DFT results

Compound & Symmetry & System & Functional & Remark & Result & experiment \\
\hline
Ga2TaSbO8 & Cmmm & electrons & HSE06 + SOC & - & maximum S²σ/τ at 300 K 8.4 ×10¹⁰ W/(m K² s); maximum S²σ/τ at 600 K 26 ×10¹⁰ W/(m K² s); maximum S²σ/τ at 900 K 43 ×10¹⁰ W/(m K² s) & - \\
NbTaC (Nb fraction 0.5) & Fm-3m, no. 225 & disordered solid solution & r2SCAN & - & formation energy -0.67 eV per atom & - \\
VMo4Ir5 & P4/mmm, no. 123 & - & r2SCAN & - & reflectance at 450 nm 63 %; reflectance at 550 nm 62 %; reflectance at 633 nm 61 %; reflectance at 650 nm 61 % & - \\
Li4CaMg2Si2N6 & P-1, no. 2 & - & an estimate of Ce³⁺'s light (PBEsol ΔSCF and a learned potential's force constants, scaled to measurement) & - & estimated Ce³⁺ 5d–4f photoluminescence (PL) energy 1.72 eV & - \\
MgSn2Se4 & C2, no. 5 & - & HSE06 & - & calculated band-gap energy 1.27 eV & - \\
Y2Au & Pnma & - & PBEsol + SOC & - & electron-phonon coupling parameter λep 0.45; partial λ of the lowest three phonon branches relative to λ_tot 14 %; critical temperature for superconductivity 0.43 K; anisotropic superconducting transition temperature 0.52 K; critical temperature Tc estimated with McMillan's equation 0.51 K; Tc^AD 0.52 K & - \\
KScGeBr3Cl3 & P1, no. 1 & - & HSE06 & - & calculated minimum direct energy gap 4.073 eV & - \\
La2Ni2Zn & P4/mbm, no. 127 & - & r2SCAN & - & average atomic basin volume of lanthanum from Bader analysis 22.5 Å3; average atomic basin volume of nickel from Bader analysis 19.0 Å3; average atomic basin volume of zinc from Bader analysis 22.8 Å3 & - \\
Sc3HfPd4 & R-3m, no. 166 & - & r2SCAN & - & compression modulus 125 GPa & - \\
Ca2PdRh & Fm-3m & on the lattice of Ca2PdAu & HSE06 & - & DOS within ~0.2 eV of EF 0.314 states/eV per atom & - \\
Sr4GdBiO8 & P2/m, no. 10 & - & r2SCAN & - & magnitude of the Gd spin magnetic moment with spin-orbit coupling 6.82 μ_B & - \\
β-Ga2O3 & C2/m & Al on Ga's site next to N on O's site & HSE06 & Al_Ga–N_O(+4) has rearranged away from the named sites; the host may rearrange around Al_Ga–N_O(+4) & magnetic moment (q = +4) 1 μ_B & - \\
KSrHgSb & F-43m, no. 216 & - & r2SCAN & - & me* 0.22 m₀ & - \\
Mn3Pt4Cu & P4/mmm, no. 123 & - & r2SCAN & not the ground state; doubtful: it relaxed to a cell whose proportions differ from the given one's by over 8% & total magnetic moment per atom 1.72 μB per atom & - \\
Pt3IrS8 & R-3m, no. 166 & - & r2SCAN+rVV10 & - & Im ε_inter at ħω = 3 eV 13; Im ε_inter at ħω = 5 eV 4.6 & - \\
chromium tantalate & Pmc21, no. 26 & - & r2SCAN+U & - & rigidity modulus 66 GPa; tensile modulus 167 GPa & CrTaO4 (alloy, P42/mnm): shear modulus = 107 GPa, Young's modulus = 268 GPa \\
Sr4NF5 & Immm, no. 71 & - & r2SCAN shifted to the HSE06 gap & - & long-wavelength refractive index 1.70; electronic dielectric constant 2.88; index of refraction n for 589 nm light 1.75; birefringence Δn at long wavelengths 0.022; double refraction for 589 nm light 0.038; Abbe number Vd 15 & - \\
LaYGaSi & F-43m, no. 216 & - & PBEsol+SOC & - & DOS within ~0.2 eV of EF 0.700 states/eV per atom; average Fermi velocity 4.181 10⁵ m/s & - \\
K2CoV2O7 & P-421m, no. 113 & absolute temperature 300 K & r2SCAN+U & - & median vg of heat-carrying phonons 2.2 km s⁻¹ & - \\
Rb3GaO3 & C2/m & - & r2SCAN & - & electron density-of-states effective mass 0.39 m₀; effective density of states in the conduction band at 300 K 6.1e+18 cm⁻³; energy difference between the first and second conduction bands 2.35 eV; effective mass of a hole (m*h) 17 m₀; hole density-of-states effective mass 11 m₀; effective valence band density of states (300 K) 9.7e+20 cm⁻³ & - \\
NaKF2 & R-3m, no. 166 & - & PBEsol+D3(BJ) & - & average volume per atom 14.8 Å3/atom & - \\
Sc2Rh5SiB2 & P4/mbm, no. 127 & hole carriers & r2SCAN + SOC & The undoped crystal's own electrons and holes change the coefficient by 10 μV/K or more up to 10²¹ per cm³ at 300 K, up to 10²¹ at 600 K and up to 10²¹ at 900 K, and the second set's often at heavier doping and lower temperature too. Those values, of which some even have their sign reversed, hang on the overlap, and on giving electrons and holes the same relaxation time. r2SCAN can close a real gap. HSE06 gives these bands no gap & thermopower at 600 K for a doping level of 1e+18 cm⁻³ -22 μV K⁻¹; thermopower at 600 K for a doping level of 1e+19 cm⁻³ -22 μV K⁻¹; thermopower at 600 K for a doping level of 1e+20 cm⁻³ -23 μV K⁻¹; thermopower at 600 K for a doping level of 1e+21 cm⁻³ -29 μV K⁻¹ & - \\
Mg14ZnSi & P-6m2, no. 187 & neutral Mg vacancy (V_Mg) (next to 10 Mg, 1 Si and 1 Zn), supercell size: 32 atoms & HSE06 & - & DOS within ~0.4 eV of EF 0.348 states/eV per atom & - \\
CdZn4O5 & C2/m & - & HSE06 & - & Cd-site bond length averaged over the 6 nearest neighbours 2.289 Å & - \\
BiCoTeO6 & P-31c, no. 163 & absolute temperature 300 K & r2SCAN+U & - & heat-carrier mean free path (median) 26 nm; median vg of heat-carrying phonons 2.4 km s⁻¹; τ_median of heat-conducting phonons 13 ps & - \\
Ag7In3 & C2/m, no. 12 & - & BEEF-vdW & - & calculated band-gap energy 0.00 eV & - \\
Ba2Sr2SO3 & I4/mmm, no. 139 & - & r2SCAN & doubtful & reciprocal of the direction-averaged inverse hole effective mass 1.026 m₀ & - \\
YRhIrGe2 & I-4m2, no. 119 & - & r2SCAN & - & unscreened Drude plasma energy 4.26 eV; minimum unscreened ħω_p over polarizations 3.51 eV; position of the lowest plasmon resonance 15.36 eV; solar absorptance at zero transmittance 46 %; VLT (10 nm film) 30 %; width of the hyperbolic region 0.00 eV & - \\
K2ZnGe2O6 & C2221 & - & r2SCAN & - & compression modulus 49 GPa & - \\
(C2H5ON)(As4O6) & C2, no. 5 & - & HSE06+D3 & - & average volume per atom 13.2 Å3/atom & - \\
Y2Cu(SO4)2(TeO3)2 & P-1 & - & HSE06 & - & highest Cu on-site moment magnitude within atom-centered spheres 0.76 μ_B & - \\
Ba3SnNb2O9 & P-3m1 & - & r2SCAN & - & occupation n_4d per Nb atom 2.6; occupied Nb 4d band centre relative to the VBM -5.49 eV; occupation n_2p per O atom 5.0; occupied O 2p band centre relative to the VBM -4.13 eV & - \\